Cu
Ionization energy: 745 kJ/mol

Zr
Ionization energy: 640 kJ/mol

Nb
Ionization energy: 652 kJ/mol

No
Ionization energy: 639 kJ/mol